Experimental results

compound	volume of the conventional unit cell (experimental) [Å³]
Pr2Zr2O7 (pyrochlore, Fd-3m, Z = 8)	1230
K2SbSO4F3 (P212121, 44 atoms per cell, diffraction)	720
Na5CuSO2 (P4/mmm, Z = 1, diffraction)	170
Eu2MgH6 (P-3m1, 9 atoms per cell, joint refinement of neutron and synchrotron powder diffraction)	108
Mn2O3 (bixbyite, cubic, Ia-3, Z = 16)	834
NbSi2 (CrSi2 type, P6222, Z = 3)	130
ZnSe (F-43m, Z = 4, X-ray powder diffraction)	182
Pd3Pb (L1_2, Pm-3m, 4 atoms per cell)	66
GaAg9Se6 (P213, Z = 4, diffraction)	1380
CeRuPO (tetragonal ZrCuSiAs type, P4/nmm, 8 atoms per cell, powder X-ray diffraction)	134
Li2HfN2 (hexagonal, P-3m1, Z = 1)	50
K2Cu3P4O12F4 (P21/c, Z = 2, 120 K, diffraction)	634
In2S3 (β, I41/amd, 80 atoms per cell, single crystal, X-ray Weissenberg)	1870
Cs2NaSmCl6 (cubic elpasolite, Fm-3m, 40 atoms per cell, 300 K)	1270
SiP (Cmc21, 48 atoms per cell, 293 K, diffraction)	991
Yb2S3 (ε, Al2O3 structure, R-3c, hexagonal axes, Z = 6)	726
Cs2ZrBr6 (K2PtCl6 type, Fm-3m, Z = 4)	1300
Ti2Ni2In (P42/mnm, Z = 4, powder, X-ray diffraction)	300
ZrHg (P4/mmm, 2 atoms per cell, diffraction)	41
Ti3Al2NiO (Fd-3m, 112 atoms per cell, diffraction)	1470
Na3PS4 (tetragonal, P-421c, Z = 2, powder XRD)	343
Mn2SiS4 (Pnma, Z = 4, diffraction)	560
EuO (B1 (NaCl), Fm-3m, Z = 4)	137
CaMoO4 (scheelite type, I41/a, 24 atoms per cell)	312